- HfCo2Si2 (I4/mmm, no. 139), +1% uniaxial strain along [110]: PBEsol+DMFT Sommerfeld coefficient γ 8.390 mJ/(mol K²)
- Ti4O5 (I4/m, no. 87), +2% uniaxial strain along [001]: PBEsol+DMFT Sommerfeld coefficient γ 12.915 mJ/(mol K²)
- Sc8CN3 (R-3m, no. 166): r2SCAN E above hull 25 meV/atom, energy of cohesion 5.74 eV atom⁻¹, N(E_F) 0.59 per eV per atom, bare linear specific-heat coefficient γ_b 16.6 mJ/(mol K²), calculated density 3.50 g cm⁻³
- Cu8Rh (I4/mmm, no. 139): r2SCAN E above hull 7 meV/atom, energy of cohesion 4.06 eV atom⁻¹, N(E_F) 0.39 per eV per atom, bare linear specific-heat coefficient γ_b 8.28 mJ/(mol K²), calculated density 9.60 g cm⁻³
- HfNiSrS3 (P21/m, no. 11): r2SCAN E above hull 58 meV/atom, energy of cohesion 5.30 eV atom⁻¹, N(E_F) 0.14 per eV per atom, bare linear specific-heat coefficient γ_b 2.04 mJ/(mol K²), calculated density 5.82 g cm⁻³, formation energy with SOC -1.687 eV atom⁻¹
- CrNdB4 (Pbam, no. 55): r2SCAN E above hull 0.0 meV/atom, N(E_F) 0.05 per eV per atom, bare linear specific-heat coefficient γ_b 0.78 mJ/(mol K²), calculated density 6.29 g cm⁻³, total magnetic moment μ_tot excluding 4f electrons 0.00 μB per formula unit
- AgCo2Sc8 (Imm2, no. 44): r2SCAN E above hull 30 meV/atom, energy of cohesion 4.19 eV atom⁻¹, N(E_F) 0.59 per eV per atom, bare linear specific-heat coefficient γ_b 15.4 mJ/(mol K²), calculated density 4.36 g cm⁻³
- Ag3LaSi2 (C2/m, no. 12): r2SCAN E above hull 75 meV/atom, energy of cohesion 3.98 eV atom⁻¹, N(E_F) 0.26 per eV per atom, bare linear specific-heat coefficient γ_b 3.72 mJ/(mol K²), calculated density 7.28 g cm⁻³
- Ni9Mg2Ca (R-3m, no. 166): r2SCAN E above hull 0.0 meV/atom, energy of cohesion 4.07 eV atom⁻¹, N(E_F) 0.75 per eV per atom, bare linear specific-heat coefficient γ_b 21.1 mJ/(mol K²), calculated density 6.54 g cm⁻³
- ZnY2As2Se (R3m, no. 160): PET-MAD, harmonic, on a structure that the potential relaxed and DFT didn't MLIP ratio of the top to the bottom of the first phonon gap (1 if gapless) 1, vibrational zero-point energy calculated with a machine learning force field 26.7 meV/atom, vibrational entropy at 298 K from a machine-learning potential 218.4 J/(mol K)
- MgBeSe2 (I-42d): r2SCAN+rVV10, quasi-harmonic to first order, at constant pressure, with the electrons' part, if any constant-pressure heat capacity C_p at 300 K computed with the r2SCAN functional 86.8 J/(mol K)
- Co3PtN (Pm-3m): PBEsol+DMFT Sommerfeld coefficient γ 92.35 mJ/(mol K²)
- Au3Sb2Te2 (P-1, no. 2): r2SCAN+rVV10 E above hull 102 meV/atom, energy of cohesion 3.15 eV atom⁻¹, N(E_F) 0.29 per eV per atom, bare linear specific-heat coefficient γ_b 4.76 mJ/(mol K²), calculated density 9.68 g cm⁻³, formation energy with SOC 0.005 eV atom⁻¹
- VMoAl (Cmcm): r2SCAN energy of cohesion 4.88 eV atom⁻¹, N(E_F) 0.43 per eV per atom, bare linear specific-heat coefficient γ_b 3.06 mJ/(mol K²), calculated density 6.64 g cm⁻³
- Mg3Ag7Ga2 (I4/mmm): r2SCAN E above hull 14 meV/atom, energy of cohesion 2.69 eV atom⁻¹, N(E_F) 0.27 per eV per atom, bare linear specific-heat coefficient γ_b 7.7 mJ/(mol K²), calculated density 7.75 g cm⁻³
- Ni2Ga3 crystal: r2SCAN relative formation volume -13.6 %, formation energy relative to the pure elements -206.0 kJ/mol, energy relative to competing phases -20.0 kJ/mol, Young's modulus 196 GPa, inverse volume compressibility 144 GPa, modulus of elasticity in shear 77 GPa
- MgHf3Zn4 (Pmmm): r2SCAN E above hull 39 meV/atom, energy of cohesion 3.53 eV atom⁻¹, N(E_F) 0.51 per eV per atom, bare linear specific-heat coefficient γ_b 9.68 mJ/(mol K²), calculated density 9.73 g cm⁻³, formation energy with SOC -0.192 eV atom⁻¹
- MgSiN2 (P3m1): PET-OMAD-S (machine-learned potential) lowest optical phonon frequency at Γ (imaginary shown as negative) 189.5 cm^-1, mean coefficient of linear thermal expansion at T = 300 K 4.225 ppm/K, basal-plane linear expansion coefficient α_⊥ at 300 K 3.601 ppm/K, linear thermal expansion coefficient parallel to the c axis at 300 K 5.473 ppm/K, heat-capacity-weighted average of the mode Grüneisen parameters at 300 K 0.817, C_p(300 K) 63.96 J/(mol K); vs lab value: MgSiN2 (Pna21): linear thermal expansion coefficient = 3.82 10⁻⁶/K (polycrystal, 300 K), linear thermal expansion coefficient = 4 10⁻⁶/K (along c, 300 K, neutron powder diffraction), heat capacity = 61.72 J/(mol K) (polycrystal, 300 K, adiabatic calorimetry)
- RhGeRuO6 (P42nm, no. 102): r2SCAN E above hull 47 meV/atom, energy of cohesion 4.92 eV atom⁻¹, N(E_F) 0.18 per eV per atom, bare linear specific-heat coefficient γ_b 3.87 mJ/(mol K²), calculated density 6.81 g cm⁻³
- Gd2W3O12 (P213): harmonic phonons (r2SCAN, with PBEsol+U's Born charges) upper-to-lower edge frequency ratio of the lowest phonon band gap (r2SCAN, 1 if no gap) 1.32, DFT-r2SCAN zero point energy 66.4 meV/atom, lattice vibrational entropy (r2SCAN, T = 298 K) 449 J/(mol K), harmonic heat capacity C_V at 298 K (r2SCAN) 323 J/(mol K); vs lab value: Gd2W3O12 (C2/c): standard entropy = 385 J/(mol K) (298 K)
- GaCoLaSi (Cmcm, no. 63), on the lattice of LaPtGaSi: PBEsol+DMFT Sommerfeld coefficient γ 10.188 mJ/(mol K²)
- Cu3Te2O6Br2 (C2/m, no. 12): r2SCAN+rVV10 phonon entropy at 50 K 53 J/(mol K), phonon entropy at 100 K 135 J/(mol K), phonon entropy at 200 K 266 J/(mol K), phonon entropy at 298 K 365 J/(mol K), phonon entropy at 600 K 566 J/(mol K), phonon entropy at 1000 K 725 J/(mol K)
- SnMgTeO6 (P-31c, no. 163): r2SCAN phonon entropy at 50 K 4.5 J/(mol K), phonon entropy at 100 K 25.2 J/(mol K), phonon entropy at 200 K 81.9 J/(mol K), phonon entropy at 298 K 137.7 J/(mol K), phonon entropy at 600 K 267.3 J/(mol K), phonon entropy at 1000 K 375.3 J/(mol K)
- Ir4YLaSi4 (P4/mmm, no. 123): r2SCAN E above hull 0.0 meV/atom, energy of cohesion 6.67 eV atom⁻¹, N(E_F) 0.35 per eV per atom, bare linear specific-heat coefficient γ_b 8.2 mJ/(mol K²), calculated density 10.82 g cm⁻³, formation energy with SOC -1.133 eV atom⁻¹